Simulation summary

orthorhombic K3Lu(BO3)2 [Pnnm] by HSE06 hybrid DFT → calculated band gap 4.90 eV
ScMnCoGe2 [I-4m2] by r2SCAN + spin-orbit coupling → orbital moments (spins along c, Co) 0.039 μB, orbital moments (spins along a, Co) 0.049 μB
vacancy-ordered double perovskite Rb2TiCl6 [Fm-3m] by DFT (PBEsol) → energy of formation -1.90 eV/atom; vs lab value: formation enthalpy = -1778 kJ/mol (powder, 298.15 K, National Bureau of Standards evaluation of solution calorimetry and decomposition pressures)
TiPdGe [P-62m], +3.6% biaxial strain in the (0001) plane by rev-vdW-DF2 → volume 16.1 Å³/atom; vs lab value: unstrained TiPdGe (P-62m): volume = 15.52 Å³/atom (293 K, diffraction)
rhombohedral Ba3(AsO4)2 [R-3m] by r2SCAN meta-GGA → electron mass (in the ab plane) 0.47 m_e, electron mass (along c) 0.39 m_e
Zn5Te4S [Imm2] by r2SCAN + spin-orbit coupling → undoped conductivity over relaxation time (900 K) 0.00078 ×10¹⁸ per Ω m s
monoclinic Cs3Tb2DyS6 [C2/m], Zr_Dy center by r2SCAN+rVV10 with HSE06 band edges (remark: further charges may be stable) → unpaired electrons outside 4f shells (charge +1) 0.00, unpaired electrons outside 4f shells (charge 0) 1
orthorhombic RbCuH2 [Fddd] by r2SCAN meta-GGA → electron mass (along a) 0.26 m_e, electron mass (along b) 0.52 m_e, electron mass (along c) 0.78 m_e
tetragonal LaAgSbH [P4/nmm] by r2SCAN meta-GGA → nearest neighbours (La–H) 2.52 Å, nearest neighbours (Ag–Sb) 2.86 Å
monoclinic Cd4SnGeO8 [C2/m], +0.5% equibiaxial strain in (010) by r2SCAN+D3(BJ) → volume 13.2 Å³/atom
hexagonal Ta6FeP2 [P-62m] by r2SCAN+SOC → calculated band gap 0.00 eV
pyrochlore Y2Ti2O7 [Fd-3m] by r2SCAN meta-GGA → highest mode slope 4.8 cm-1/GPa, highest mode Gruneisen parameter 1.25, least Gruneisen parameter of modes from 50 cm-1 0.03, bulk modulus 204 GPa; vs lab value: bulk modulus = 204 GPa (high-pressure X-ray diffraction)